Simulation summary

When Ca2GaRhO6 (#14) is calculated with r2SCAN, the volume per atom is 11.1 Å^3/atom.

When Sr3In3Al2 (Cmcm) is calculated with r2SCAN, the volume per atom is 29.5 Å^3/atom.

When MgIn2GeN4 (#121) is calculated with PET-OMAD-S (machine-learned potential), the volume per atom is 13.6 Å^3/atom.

When ZrZnIn2 (#123) is calculated with r2SCAN, the volume per atom is 20.0 Å^3/atom.

We ran r2SCAN on BaCa2O3 (#12) and found that its volume per atom is 16.2 Å^3/atom.

We ran r2SCAN on Sc2ZrZn (#44) and found that its volume per atom is 21.3 Å^3/atom.

We ran PBEsol on Cr2Al3SiC (#227) and found that its volume per atom is 12.6 Å^3/atom.

We ran r2SCAN on willemite (zinc silicate) and found that its volume per atom is 12.4 Å^3/atom. When it is measured, the volume is 12.46 Å³/atom (diffraction).

When C9H12CuN4O4 (#2) is calculated with r2SCAN+rVV10, the volume per atom is 9.2 Å^3/atom.

When BaAuGa2Sn (#107) is calculated with r2SCAN, the volume per atom is 24.7 Å^3/atom.

We ran HSE03 on PdAuGa2 (#123) and found that its volume per atom is 15.8 Å^3/atom.

We ran WC on Sr2CoAuP2 (P-6m2) and found that its volume per atom is 21.3 Å^3/atom.

We ran r2SCAN on Nb2As (#62) and found that its volume per atom is 17.0 Å^3/atom.

We ran r2SCAN on AgMgUS4 (#74) and found that its volume per atom is 22.9 Å^3/atom.

When Ti2Fe3Zn (#164) is calculated with r2SCAN, the volume per atom is 13.4 Å^3/atom.

We ran r2SCAN+rVV10 on Ir3Ni3Cd2 (#47) and found that its volume per atom is 13.9 Å^3/atom.

When Ta3W2Mo3 (Imm2) (+1% biaxial strain in the (010) plane) is calculated with r2SCAN, the volume per atom is 16.7 Å^3/atom.

We ran vdW-DF-C09 on NaPbCoH6 (#216) and found that its volume per atom is 10.3 Å^3/atom.

We ran PET-OMAD-S+D3(BJ) (machine-learned potential) on B4PAsSb2 (R3m) and found that its volume per atom is 14.7 Å^3/atom.

We ran r2SCAN on TiFeNiAl (#216) (under biaxial strain of +1.5% in the (001) plane) and found that its volume per atom is 12.6 Å^3/atom.

We ran r2SCAN on La2Ni4PdGa3 (#115) and found that its volume per atom is 17.3 Å^3/atom.

When purple plague (AuAl2) (Fm-3m) is calculated with LDA, the volume per atom is 17.7 Å^3/atom. Measurements on it find a volume of 18.00 Å³/atom (diffraction).

We ran r2SCAN on Sc4HfAg3 (P4/mmm) and found that its volume per atom is 20.8 Å^3/atom.

When MgPdGa (#187) is calculated with LDA, the volume per atom is 15.7 Å^3/atom.

We ran r2SCAN+rVV10 on MgMn3Te4 (#115) and found that its volume per atom is 31.5 Å^3/atom.

When Zr2TiO6 (#136) is calculated with r2SCAN, the volume per atom is 12.0 Å^3/atom.

When In5P4Sb (#8) is calculated with PET-OMAD-S+D3(BJ) (machine-learned potential), the volume per atom is 26.2 Å^3/atom.

When NaLi3Sr2S4 (#8) is calculated with BEEF-vdW, the volume per atom is 22.0 Å^3/atom.

We ran PBEsol on Mg2Sn4Bi3As (#8) and found that its volume per atom is 27.3 Å^3/atom.

We ran r2SCAN on BaCu2O3 (#141) and found that its volume per atom is 14.4 Å^3/atom.

When Rb2HfS3 (#62) is calculated with r2SCAN+rVV10, the volume per atom is 30.1 Å^3/atom.

We ran HSE06 on TaNb2Mo13 (#123) and found that its volume per atom is 15.8 Å^3/atom.